Within r²SCAN, Mg4Ir2B3 (C2/m, no. 12) is found to have a bandgap calculated with spin–orbit coupling (SOC) of 0.00 eV. YFe12B6 (R-3m, no. 166) was studied in r2SCAN with spin–orbit coupling, where its MCA constant equals -0.92 MJ/m³, its magneto-crystalline anisotropy energy E_MCA equals -0.095 meV per magnetic atom and its spin-only magnetisation equals 1.52 T. MnCuZn4 (P4/mmm, no. 123) was studied in r²SCAN, where its heat of formation equals -0.07 eV atom⁻¹. Hf2TaMn3 (P63/mmc, no. 194) was studied in r2SCAN with spin–orbit coupling, where its Mn orbital moment for magnetization along [120] equals -0.027 μ_B. The (021) surface of Rh6GaAl5 (Cmmm) (ending in half a plane of Rh over Ga) was studied in r²SCAN, where its work function Φ equals 4.62 eV. Within DD-RSH-CAM, Li on Be's site in Zn3BeO4 (Pmn21) (remark: further charges may be stable) is found to have a (0/-) defect level above the top of the valence band of 1.52 eV and a (0/-) defect level below the bottom of the conduction band of 3.56 eV. MnGa2Cl8 (Pc, no. 7) was studied in r2SCAN+U+rVV10, where its Bader volume averaged over Mn sites equals 11.4 Å3, its Bader volume averaged over Ga sites equals 11.0 Å3 and its Bader volume averaged over Cl sites equals 30.9 Å3. C12H14Cl8N2Sb2 (P-1, no. 2) was studied in r2SCAN+rVV10, where its number of electrons in occupied 2p states per N atom equals 2.7, its VBM-referenced center of mass of the occupied N 2p partial DOS equals -6.51 eV, its number of electrons in occupied 1s states per H atom equals 0.6, its VBM-referenced center of mass of the occupied H 1s partial DOS equals -6.11 eV, its number of electrons in occupied 5s states per Sb atom equals 1.9 and its VBM-referenced center of mass of the occupied Sb 5s partial DOS equals -7.26 eV. Within r²SCAN, MgWO4 (I41/a) is found to have a lowest optical phonon frequency at Γ (imaginary shown as negative) of 84.49 1/cm, a ⟨ε∞⟩ of 3.994 and a directionally averaged long-wavelength refractive index of 1.998. Experiment gives MgWO4 (P2/c) a refractive index of 2.167 (at 1064 nm, greatest principal value, prisms). Within r2SCAN with HSE06 band edges, Al on Mg's site in CaMg3(CO3)4 (R32) (in the growth that favours it most) is found to have an E_f(q = +1, EF = E_VBM) of -2.60 eV, an E_f(q = 0, EF = E_VBM) of 2.98 eV, an E_f(q = -1, EF = E_VBM) of 8.94 eV, an E_f(q = -2, EF = E_VBM) of 15.01 eV and an E_f(q = -3, EF = E_VBM) of 21.28 eV. The (100) surface of VMnNiPt (Pmmm) (ending in VPt over MnNi and, on the other side, ending in MnNi over VPt) was studied in r²SCAN, where its averaged surface energy E_surf equals 2.40 J/m^2 and its average tensile surface stress (τ11 + τ22)/2 equals 1.4 N/m. Within r2SCAN with HSE06's shift, 64.4Al2O3–30.5HfO2–5.1La2O3 glass (mol%) (remark: a learned potential made the glass) is found to have a calculated Tauc gap of 5.958 eV and a n(633 nm) of 1.793. Ta6VRu (I4/mmm, no. 139) was studied in r²SCAN, where its calculated band gap equals 0.00 eV. Within r2SCAN+rVV10, LaY6Se8 (Fm-3m, no. 225) is found to have a mean net atomic charge of La from Bader analysis of 1.59 e, a mean net atomic charge of Y from Bader analysis of 1.76 e and a mean net atomic charge of Se from Bader analysis of -1.52 e. Within HSE, Ca4Mn2Al2O11 (Fmmm, no. 69) is found to have a largest unsigned sphere-projected magnetic moment among manganese sites of 2.46 μ_B. Within HSE, ZrCu2Ga (Fm-3m, no. 225) (-2.25% uniaxial strain along [111]) is found to have a lowest optical phonon frequency at Γ (imaginary shown as negative) of 141.5 1/cm.